First-principles data

Sr₂CoO₃Br [P2₁/m]
functional: the RPA on the spins' coupling (on r²SCAN+U's orbitals)
FM stabilisation energy in the random-phase approximation (RPA): -210 meV per magnetic atom

Sr8In2Ga [C2/m]
functional: r²SCAN
strontium 4d density of states at the Fermi energy per eV per strontium atom: 0.26
indium 5s density of states at the Fermi energy per eV per indium atom: 0.008
indium 5p density of states at the Fermi energy per eV per indium atom: 0.18
gallium 4s density of states at the Fermi energy per eV per gallium atom: 0.008
gallium 4p density of states at the Fermi energy per eV per gallium atom: 0.22

ScInB₂O₆ [R3̄]
functional: HSE06
mass density: 4.498 g/cm^3
avg. NN distance r_NN: 1.529 Å
unit-cell edge length a: 4.793 Å
c: 15.44 Å
average nearest-neighbor distance at the 6-coordinate In site: 2.177 Å

ZnBeSe2 [Pna21], at 600 K
functional: r²SCAN
κ_L: 6.8 W/(m K)
lattice thermal conductivity without isotope scattering: 7.0 W/(m K)
phonon thermal conductivity κ_ph in grains of size 100 nm: 3.8 W/(m K)
phononic thermal diffusivity: 3.4 mm²/s
ρc_v: 2.02 MJ/(m³ K)
mode-heat-capacity-weighted average anharmonic linewidth as a percentage of frequency: 1.7

La2FeRuGe2 [P21/m], 2 + 2 superlattice
functional: AM05
remark: doubtful: it includes the strain energy of another functional's geometry
ΔE_f: -0.58 eV atom⁻¹

BiGaO₃ [P4mm]
functional: HSE06
high-frequency relative permittivity: 5.06
refraction index: 2.25
n_max − n_min: 0.239
reflectance in the transparent region below the gap: 0.148
electronic polarizability: 8.80 Å³ per formula unit

TaMn2B4 [Immm]
functional: r²SCAN
mean Bader atomic volume of tantalum: 10.7 Å^3
mean Bader atomic volume of manganese: 9.3 Å^3
mean Bader atomic volume of boron: 8.1 Å^3

enargite-type copper selenophosphate
functional: DD-r²SCANH with spin-orbit coupling
calculated bandgap energy: 0.77 eV
experiment: optical gap 1.4 eV (at room temperature, by diffuse reflectance, on a powder)

C17H11MnN5S2 [C2/c]
functional: r²SCAN+rVV10
mean atoms-in-molecules (AIM) charge on Mn: 1.52 e
mean atoms-in-molecules (AIM) charge on C: 0.24 e
mean atoms-in-molecules (AIM) charge on N: -1.42 e
mean atoms-in-molecules (AIM) charge on H: 0.10 e
mean atoms-in-molecules (AIM) charge on S: 0.22 e

scheelite-type yttrium orthovanadate, -1% equibiaxial strain in (100)
functional: r²SCAN
wavenumber of the lowest-lying optical phonon at the Brillouin zone centre (negative if imaginary): 153.9 cm-1
relative permittivity ε_r (electronic contribution, averaged over directions): 4.629
direction-averaged n(0): 2.151
experiment: unstrained YVO4 (tetragonal, I41/amd): refractive index 2.1 (single crystal, average index)

Rb2Li2TiS4 [P42/mcm]
functional: r²SCAN + spin-orbit coupling
spin-orbit-induced spin splitting in the valence band: 0.00 meV
spin-splitting coefficient α_VB: 0.00 eV Å
CB spin splitting: 0.00 meV
conduction band spin splitting parameter α_c: 0.00 eV Å

LaAu₁₁Al [C2/m]
functional: r²SCAN
N(E_F) with SOC: 0.29 per eV per atom